Compound & Space group & Case & expt. & Method & Volume [Å³ per atom] \\
\hline
orthorhombic LiAlSnO4 & Imma, #74 & - & - & DFT (r2SCAN) & 10.7 \\
monoclinic Ta5Pt & C2/m, #12 & - & - & DFT (r2SCAN) & 17.4 \\
KMnRuO6 & P312 & - & - & DFT (r2SCAN) & 14.4 \\
chalcopyrite BeSiAs2 & - & - & - & PET-OMat-S (machine-learned potential) & 19.4 \\
monoclinic NaMnI4 & C2/m, #12 & - & - & r2SCAN+U+rVV10 & 34.8 \\
rhombohedral Al6PAs5 & R3, #146 & - & - & DFT (PBEsol) & 22.5 \\
rhombohedral RbIBr2 & R-3m, #166 & - & - & DFT (r2SCAN) & 54.7 \\
trigonal ordered Sn0.25Ge0.625Si0.125 & P3m1, #156 & - & - & PET-OMat-S (machine-learned potential) & 26.5 \\
orthorhombic Gd2Rh5B4 & Fmmm, #69 & - & - & DFT (r2SCAN) & 13.6 \\
Ni5Zn3 & Cmmm & - & - & DFT (r2SCAN) & 11.3 \\
tetragonal ordered Zr0.5Ti0.5PtSi & P-4m2, #115 & -1.5% biaxial strain in the (001) plane & - & DFT (r2SCAN) & 17.7 \\
tetragonal Sr2Ag2NiO2Se2 & I4/mmm, #139 & - & - & DFT (r2SCAN) & 18.1 \\
trigonal BaTa2O6 & P-31m, #162 & - & - & DFT (r2SCAN) & 15.7 \\
orthorhombic BaZn2O3 & Immm, #71 & - & - & MACE-MPA-0 (machine-learned potential) & 13.9 \\
orthorhombic GaVO4 & P2_12_12_1, #19 & - & - & DFT (r2SCAN) & 16.9 \\
monoclinic ordered Ba0.5Sr0.5AgAuSnSe4 & P2, #3 & +2% biaxial strain in the (001) plane & - & hybrid DFT (HSE06) & 29.2 \\
V3In & Pm-3n & - & - & hybrid DFT (HSE06) & 15.1 \\
hexagonal V4InC2As & P-6m2, #187 & - & - & hybrid DFT (HSE06) & 12.2 \\
monoclinic PdTiSe4 & P2/m, #10 & - & - & r2SCAN+rVV10 & 21.7 \\
trigonal TiPt2SSe5 & P3m1, #156 & - & - & rVV10 & 21.9 \\
orthorhombic AgBTeSe & I2_12_12_1, #24 & - & - & r2SCAN+rVV10 & 21.2 \\
SnGeSi4 & P3m1 & -0.8% uniaxial strain along [0001] & - & DFT (r2SCAN) & 22.7 \\
orthorhombic LuNiC2 & Amm2, #38 & - & - & optB86b-vdW & 11.4 \\
tetragonal RbCoSe2 & I-4m2, #119 & - & - & DFT (r2SCAN) & 25.2 \\
Ti8In & I4/mmm & - & - & DFT (r2SCAN) & 17.8 \\
tetragonal Nb3Co2Cu & P4/mmm, #123 & - & - & BEEF-vdW & 14.6 \\
tetragonal Nb2Sn & I4/mmm, #139 & - & - & r2SCAN+SOC & 19.1 \\
rhombohedral BaPdLiIn & R3m, #160 & - & - & r2SCAN+SOC & 27.6 \\
orthorhombic DyFe4Si2 & Pnnm, #58 & no spin & - & DFT (r2SCAN) & 12.9 \\
Na5Ti2Si2O9(PO4) & P-1 & - & volume = 12.01 Å³/atom (diffraction) & DFT (r2SCAN) & 11.7 \\
orthorhombic Mg2NiO3 & Immm, #71 & -0.5% uniaxial strain along [100] & - & PBE0-1/3 & 9.1 \\
tetragonal TiPd4Au4 & I4/mmm, #139 & - & - & DFT (r2SCAN) & 16.0 \\